crystal; symmetry; case; functional; remark; result; measured
chinleite-(Nd) (NaNd(SO4)2·H2O); -; -; r²SCAN; -; V/N 12.1 Å3/atom; volume 12.01 Å³/atom (296 K, diffraction)
NiAgAl3 (11-20) surface; R3m, No. 160; 7.1 Å thick; GGA-PBEsol; -; computed band gap 0.00 eV; -
Ba2Sn3O8; C2/m, No. 12; -1.5% equibiaxial strain in (001); r²SCAN; -; V/N 16.0 Å3/atom; -
SrN3Cl; P2_1/m, No. 11; -; r2SCAN+D3(BJ); -; "lowest ω_opt(Γ) (< 0 if imaginary) 83.40 cm⁻¹; average electronic part of the relative permittivity 3.088; static refractive index n(0) averaged over directions 1.757"; -
Pm-3m NdB6(111) on P63/mmc Ti(0001); -; -; r2SCAN+rVV10; -; "W_sep 4.17 J m⁻²; minimum interfacial distance 2.39 angstrom; V_CPD -0.583 eV"; -
Nb5In11; P4mm, No. 99; -; r²SCAN; -; DOS within ~0.4 eV of EF 0.474 states/eV per atom; -
SrLaPS; R3m; -; r2SCAN+rVV10 and r2SCAN; -; "band center of the strongest IR absorption 169 cm⁻¹; infrared intensity IIR of the strongest IR-active phonon 1100 km/mol; infrared intensity sum 2502 km/mol; maximum polar LO phonon wavenumber 302 cm⁻¹"; -
TiPt3Sb5; P2_1, No. 4; -; r2SCAN+rVV10; -; "volumetric mass density 10.14 g/cc; E_hull (compound itself excluded from the hull) 113 meV/atom; cohesive energy 4.67 eV per atom; DOS(EF) 0.24 per eV per atom"; -
ordered Mg0.5Zn0.5O; I-42d, No. 122; -; GGA-PBEsol; -; "lowest ω_opt(Γ) (< 0 if imaginary) 148.5 cm⁻¹; average lattice thermal conductivity at 300 K 26.76 W m-1 K-1; phonon thermal conductivity κph in the plane normal to c at 300 K 26.02 W m-1 K-1; lattice thermal conductivity κL along c at 300 K 28.24 W m-1 K-1; directionally averaged lattice thermal conductivity at 300 K without isotope scattering 28.30 W m-1 K-1"; -
film of TiH2(112) (I4/mmm) on SiGe(110) (F-43m); -; -; r2SCAN+rVV10; this method failed a lab check: work of separation; W_sep 1.77 J m⁻²; -
Pt2In3; P-3m1, No. 164; -; r2SCAN+rVV10; -; formation enthalpy -0.59 eV per atom; -
BaGa2Se4; I422; -; r2SCAN and r2SCAN+rVV10; -; static εr 9.6; -
Lu2ReB6; Pbam; -; r²SCAN; -; maximum ρλ over the transport axes 84.3 ×10⁻¹⁶ Ω m²; -
Mn4SnO8; C2/m; -; r2SCAN+U; -; compression modulus 75 GPa; -
Li3ScO3; R-3; -; HSE; -; computed direct gap Eg^dir 6.73 eV; -
BaCu6As2; P4/mmm, No. 123; -; r²SCAN; -; "5p-projected electron count per Ba site in the occupied bands 6.0; mean energy of the filled barium 5p states measured from the Fermi level -13.83 eV; 3d-projected electron count per Cu site in the occupied bands 9.8; mean energy of the filled copper 3d states measured from the Fermi level -2.95 eV; 4s-projected electron count per As site in the occupied bands 1.8; mean energy of the filled arsenic 4s states measured from the Fermi level -11.16 eV"; -
Ta2Co3Al; P4/mmm; -; DFT-LDA; doubtful: it includes the strain energy of another functional's geometry; formation enthalpy -0.35 eV per atom; -
Ta6CrGa2; P-62m, No. 189; -; r²SCAN; -; "5d-projected electron count per Ta site in the occupied bands 4.0; mean energy of the filled tantalum 5d states measured from the Fermi level -2.07 eV; 3d-projected electron count per Cr site in the occupied bands 5.2; mean energy of the filled chromium 3d states measured from the Fermi level -1.90 eV; 4s-projected electron count per Ga site in the occupied bands 1.1; mean energy of the filled gallium 4s states measured from the Fermi level -7.21 eV"; -
MoP5O15; P2_1/m, No. 11; -; r2SCAN+U+rVV10; -; "molybdenum electric field gradient (Vzz) 10.4 ×10²¹ V/m²; η of the EFG at Mo 1; magnitude of the Mo quadrupole coupling constant 5.53 MHz; highest ν_NQR(Mo) 1.47 MHz"; -
Bi2Ge3Te6; R3m, No. 160; -; r2SCAN+rVV10; -; "average phonon frequency of the Bi atoms 70 cm⁻¹; average phonon frequency of the Ge atoms 118 cm⁻¹; average phonon frequency of the Te atoms 92 cm⁻¹"; -
La3MgPd12; P4/mmm; -; r²SCAN; -; absorptive part ε2 of the interband dielectric function averaged from 800 to 2500 nm 12; -
orthorhombic zinc silicon nitride; Pna2_1, No. 33; neutral vacant Zn site (Va_Zn); r2SCAN+rVV10; -; change in total supercell magnetisation on introducing a vacancy 2 μB; -
MgFeScO4; R3m; gap: HSE06, wavelength: 193, thickness: 500; an independent-particle absorption spectrum (r2SCAN+U, shifted to HSE06's gap); -; "computed offset of the absorption edge above Eg 0.11 eV; real refractive index (193 nm) 2.30; birefringence value (Δn) at λ = 193 nm 0.430"; -
Mg2SCl2; P-3m1; -; r2SCAN + spin-orbit coupling; -; "VB spin splitting 0.00 meV; valence-band spin-splitting constant 0.00 eV Å; spin splitting of the conduction band 0.00 meV; conduction band spin splitting parameter αc 0.00 eV Å"; -
film of NiSi2(110) (Fm-3m) on C(100) (Fd-3m), lattice match 3; -; -; r2SCAN+rVV10; -; minimum interfacial distance 1.88 angstrom; -
Au2Pb on an AlN(000-1) substrate; -; -; r2SCAN with HSE06 band edges; this method failed its lab check; "Schottky barrier height for electrons 3.54 eV; Schottky barrier height for holes 2.07 eV"; -
Ba3HoRu2O9; P63/mmc; -; HSE; 4f levels left out; computed band gap 1.60 eV; -
Ir4Rh5Ni (1 1 0) surface; P4/mmm, No. 123; 3.8 Å thick; r²SCAN; -; "DOS within ~0.2 eV of EF 1.446 states/eV per atom; spin polarization near the Fermi level -32.47 %; highest spin moment of any atom 0.875 μB"; -
AgSn5Te6; C2/m, No. 12; -; r2SCAN+rVV10; -; "elastic stiffness C11 77.2 GPa; elastic stiffness C12 32.8 GPa; elastic stiffness C13 41.5 GPa; elastic stiffness C22 73.0 GPa; elastic stiffness C23 39.4 GPa; elastic stiffness C33 67.0 GPa"; -
FeNi3Cu4; C2/m; -; r²SCAN; -; "3d-projected electron count per Fe site in the occupied bands 6.6; mean energy of the filled iron 3d states measured from the Fermi level -3.35 eV; 3d-projected electron count per Ni site in the occupied bands 8.9; mean energy of the filled nickel 3d states measured from the Fermi level -1.99 eV; 3d-projected electron count per Cu site in the occupied bands 9.8; mean energy of the filled copper 3d states measured from the Fermi level -3.07 eV"; -
C10H11ClO3; Cc, No. 9; -; r2SCAN+rVV10; -; "3p-projected electron count per Cl site in the occupied bands 5.1; DOS-weighted average of E − E_VBM over occupied Cl 3p states -3.32 eV"; -
Tl2MnSnSe4; I-42m, No. 121; -; r2SCAN+rVV10; -; mean atomic spin moment of manganese including its induced spin density 5 μB; -